Calculated properties

GdBS3 (Pna21) by an estimate of Ce³⁺'s light (PBEsol ΔSCF and a learned potential's force constants, scaled to measurement) -> estimated Ce³⁺ 5d–4f photoluminescence (PL) energy 2.73 eV
yttrium silver scandium sulfide (YAg2ScS4) (P2/m) by r²SCAN (remark: has imaginary modes; without LO-TO splitting) -> highest optical phonon frequency at Γ 300 cm-1